DFT results

| compound | space group | system | method | remark | result | measured |
|---|---|---|---|---|---|---|
| MnPtZn<sub>2</sub> | Fm-3m, #225 | - | r2SCAN | - | ħω_p (intraband, unscreened) 7.02 eV; lowest plasmon frequency 14.35 eV; −Re(ε)/Im(ε) at a wavelength of 633 nm 0.45; solar-weighted absorptance of an optically thick sample 35 %; VLT (10 nm film) 42 %; mean imaginary part of the interband dielectric function from 800 to 2500 nm 13 | - |
| NaBa2TcN4 | Pmmn | - | r2SCAN | - | 5p orbital population per Ba atom (occupied states) 5.9; occupied Ba 5p band centre relative to the VBM -11.94 eV; 4d orbital population per Tc atom (occupied states) 4.7; occupied Tc 4d band centre relative to the VBM -4.06 eV; 2p orbital population per N atom (occupied states) 4.3; occupied N 2p band centre relative to the VBM -1.94 eV | - |
| cementite-type Cr<sub>3</sub>C | - | dilute chromium-site scandium (Sc<sub>Cr</sub>) | r2SCAN | - | ΔH<sub>sol</sub> at saturation 1.82 eV; solute misfit volume 6.3 Å³ per solute atom | - |
| nickeline (nickel arsenide) | P6<sub>3</sub>/mmc, #194 | - | PET-OMat-S (machine-learned potential) | without LO-TO splitting | highest-frequency Γ mode without LO–TO splitting 272 1/cm | - |
| 21H-silicon carbide | P3m1, #156 | - | GW (G0W0 from r²SCAN) | - | calculated lowest direct bandgap 4.11 eV; quasiparticle renormalization factor Z at the VBM 0.80; CBM quasiparticle weight Z 0.83 | SiC (cubic, F-43m): smallest direct gap = 6.0 eV (300 K) |
| ZrTi<sub>3</sub>N<sub>2</sub> | Amm2, #38 | - | rSCAN | doubtful: it includes the strain energy of another functional's geometry | enthalpy of mixing ΔH<sub>mix</sub> from the Pnnm end members Zr<sub>2</sub>N and Ti<sub>2</sub>N 40.28 meV atom⁻¹ | - |
| AlGaAs<sub>2</sub>(001) [zincblende (100)] on top of SrS<sub>2</sub>(112) | - | - | r²SCAN+rVV10 with HSE06 band edges | - | valence band offset of AlGaAs<sub>2</sub> with respect to SrS<sub>2</sub> 0.44 eV; conduction band offset of AlGaAs<sub>2</sub> with respect to SrS<sub>2</sub> -0.18 eV | - |
| Pd<sub>2</sub>AgBi | Fm-3m, #225 | - | r2SCAN | - | real part of the dielectric constant at a wavelength of 633 nm 3.4; imaginary dielectric function ε<sub>2</sub>(633 nm) 10 | - |
| LaAgGa<sub>2</sub>Al | I-4m2, #119 | - | HSE06 | - | calculated band gap 0.00 eV | - |
| HfZr<sub>3</sub>Al<sub>4</sub> | Cm, #8 | - | PBEsol | - | formation energy from the elements -0.46 eV per atom | - |
| Sc<sub>7</sub>Zr | Pmm2, #25 | - | r2SCAN | - | Sc 3d projected DOS at the Fermi level (states/eV per Sc atom) 0.70; Zr 4d projected DOS at the Fermi level (states/eV per Zr atom) 0.97 | - |
| beta-lead monoxide | Pbcm, #57 | lead-site thallium (Tl<sub>Pb</sub>) | DD-RSH-CAM | further charges may be stable | trap level E<sub>t</sub> − E<sub>v</sub> (+1/−1) 1.34 eV; trap depth E<sub>c</sub> − E<sub>t</sub> (+1/−1) 2.04 eV | - |
| Cu<sub>2</sub>BeSiSe<sub>4</sub> | Pmn2<sub>1</sub>, #31 | - | r2SCAN | - | slope of wavenumber versus pressure for the highest mode at the Brillouin zone centre 9.33 cm⁻¹ per GPa; mode Grüneisen parameter γ<sub>i</sub> for the highest zone-centre optical mode 1.35; dω/dP of the highest Raman-active mode 9.33 cm⁻¹ per GPa; minimum Grüneisen parameter of zone-center modes above 50 cm⁻¹ -1.07; bulk modulus under hydrostatic pressure 75 GPa; maximum zone-center phonon frequency without the nonanalytic correction 514 1/cm | - |
| Cs3Na2I5 | Immm | - | r²SCAN+rVV10 shifted to the HSE06 gap | - | optical absorption edge at 1 μm⁻¹ (direct transitions only) 4.86 eV; calculated absorption edge offset above E<sub>g</sub> 0.12 eV; optical absorption edge at 10 μm⁻¹ (direct transitions only) 5.48 eV; coefficient of direct absorption for 589 nm light 0.00 per μm; maximum theoretical PV efficiency for a 0.5-micrometer-thick absorber (direct absorption only) 0.0 % | - |
| delafossite cuprous aluminate | R-3m, #166 | - | r2SCAN | - | lowest zone-center optical phonon frequency (negative if imaginary) 155.0 1/cm; direction-averaged lattice contribution to the thermal conductivity at 300 K 66.27 W/(m·K); lattice thermal conductivity perpendicular to the c axis at 300 K 59.53 W/(m·K); lattice thermal conductivity parallel to c (300 K) 79.76 W/(m·K); orientation-averaged phonon thermal conductivity at 300 K for isotopically pure material 67.23 W/(m·K) | thermal conductivity = 3.5 W/(m K) (delafossite, 298 K), thermal conductivity = 3.5 W/(m K) (delafossite, 298 K, bulk material) |
| SrAu<sub>5</sub> | P6/mmm, #191 | - | PBEsol with spin–orbit coupling | - | λ<sub>ep</sub> 0.35; proportion of the total e-ph coupling strength λ carried by the three lowest-lying branches 39 %; critical temperature for superconductivity 0.00 K; T<sub>c</sub> (anisotropic) 0.00 K; phonon-enhanced Sommerfeld coefficient 6.4 mJ/(K² mol of formula units); DOS at E<sub>F</sub> summed over both spin channels 0.33 per eV per atom | - |
| MgCd<sub>2</sub>ZnSe<sub>4</sub> | I-4, #82 | mobile electrons | r²SCAN with spin–orbit coupling | - | Seebeck coefficient at 300 K and a carrier concentration of 1e+18 cm⁻³ -249 uV/K; Seebeck coefficient at 300 K and a carrier concentration of 1e+19 cm⁻³ -91 uV/K; Seebeck coefficient at 300 K and a carrier concentration of 1e+20 cm⁻³ -24 uV/K | - |
| Ag<sub>3</sub>PtF<sub>8</sub> | C222, #21 | - | r2SCAN | - | magnetization M 0.08 Bohr magnetons per atom | - |
| LiRuBi<sub>2</sub>O<sub>6</sub> | P2<sub>1</sub>/c, #14 | neutral bismuth antisite on the lithium site (Bi<sub>Li</sub>), 40-atom simulation cell | vdW-DF2 | not the ground state; doubtful: the moment doesn't fit the electron count, so bands are partly filled on this k-mesh | total spin moment m<sub>s</sub> of the cell 9.774 μ_B; largest atomic spin magnetic moment 1.598 μ_B | - |
| Ca<sub>2</sub>Sn<sub>3</sub>O<sub>8</sub> | C2/m, #12 | - | r2SCAN | - | conduction-band effective mass 0.38 m_e | - |
| NbMo<sub>2</sub>B<sub>4</sub> | Immm, #71 | - | r2SCAN | - | compression modulus 315 GPa | - |
| Pt<sub>12</sub>InSn<sub>3</sub> | P4/mmm, #123 | - | r2SCAN | - | Im ε<sub>inter</sub> at ħω = 0.5 eV 10; Im ε<sub>inter</sub> at ħω = 0.75 eV 16; Im ε<sub>inter</sub> at ħω = 1 eV 25; Im ε<sub>inter</sub> at ħω = 1.25 eV 33; Im ε<sub>inter</sub> at ħω = 1.5 eV 36; Im ε<sub>inter</sub> at ħω = 2 eV 44 | - |
| Co<sub>5</sub>Cu<sub>3</sub> | R-3m, #166 | (0001) in-plane biaxial strain of +2.25%, no out-of-plane cell relaxation | PBEsol+DMFT | - | largest paramagnetic-state d-shell local moment at long times 1.165 μ_B; largest instantaneous d-electron local moment 1.695 μ_B; quasi-particle mass in units of the bare band mass 2.896 | - |
| ScIr<sub>3</sub>Ge<sub>7</sub> | R-3c, #167 | - | r2SCAN | - | formation energy from the elements -0.40 eV per atom | - |
| Fm-3m Ag(100) on P-3m1 Pr2O2Se(01-11) | - | - | r²SCAN+rVV10 | this method failed a lab check: work of separation | work of interfacial separation 0.856 J/m² | - |
| ZrCu<sub>2</sub>P<sub>2</sub> | P-3m1, #164 | - | r2SCAN | - | avg. Bader vol. (Zr) 13.3 Å^3; avg. Bader vol. (Cu) 12.2 Å^3; avg. Bader vol. (P) 19.6 Å^3 | - |
| beta-germanium(IV) sulfide | P2<sub>1</sub>/c, #14 | - | r²SCAN+rVV10 | - | hull distance 8 meV atom⁻¹; E<sub>coh</sub> 3.80 eV per atom; crystal density 2.93 g cm⁻³ | density = 2.935 g/cm³ (α (high-temperature form)); GeS2 (phase not stated): cohesive energy = 3.63 eV per atom (heats of formation) |
| CaCm(PO<sub>4</sub>)<sub>2</sub> | P-1, #2 | - | HSE06 | - | calculated band gap 0.00 eV | - |
| a-Al<sub>2</sub>O<sub>3</sub>-Li<sub>2</sub>O-TiO<sub>2</sub> (molar ratio 59.3:17.7:23) | - | - | r²SCAN+rVV10 | a learned potential made the glass; this method failed its lab check; its conductivities tend to be low | Allen–Feldman thermal conductivity κ<sub>AF</sub> at 300 K 1.38 W/(m·K); thermal diffusivity at 300 K 0.544 mm²/s | - |
| perovskite lanthanum scandate | - | [010] axis strained uniaxially by +1.2% | r2SCAN | - | lowest zone-center optical phonon frequency (negative if imaginary) 91.65 1/cm; average ε<sub>∞</sub> 4.625; directionally averaged long-wavelength refractive index 2.151 | LaScO3 (Pnma): refractive index = 2.11 (film, ellipsometry at 400 nm) |
| Cu4ZrTe4 | I-42m | - | r²SCAN+rVV10 | - | 3d orbital population per Cu atom (occupied states) 9.8; occupied Cu 3d band centre relative to the VBM -2.37 eV; 4d orbital population per Zr atom (occupied states) 3.2; occupied Zr 4d band centre relative to the VBM -2.65 eV; 5s orbital population per Te atom (occupied states) 1.8; occupied Te 5s band centre relative to the VBM -11.54 eV | - |
| AgMg<sub>2</sub>InTe<sub>4</sub> | I-42m, #121 | - | HSE06 with spin–orbit coupling | - | intrinsic Seebeck coefficient at 900 K with DOS scattering -983 uV/K | - |